First-principles data

Crystal	Symmetry	System	Method	Result	lab value
Br1 La4 Pb2	I$\bar{4}$2d, No. 122	-	DFT-PBE	crystal density 7.48 g/cm³; E$_{compound}$ − E$_{competing}$ phases 98 meV atom⁻¹; energy of cohesion 4.22 eV atom⁻¹; DOS(E$_{F}$) 0.99 per eV per atom	-
zinc-blende GaAs	F$\bar{4}$3m, No. 216	-4.5% biaxial strain in the (001) plane, other dimensions held	MS2	theoretical E$_{g}$ 1.15 eV	unstrained GaAs (zincblende, F-43m): band gap = 1.42 eV (300 K, spectroscopic ellipsometry)